We ran hybrid DFT (HSE06) on tetragonal TlSe (I4/mcm) and found that its theoretical least direct gap is 1.08 eV. Measurements on it find a smallest direct gap of 0.99 eV (in the basal plane, polarised optical measurement).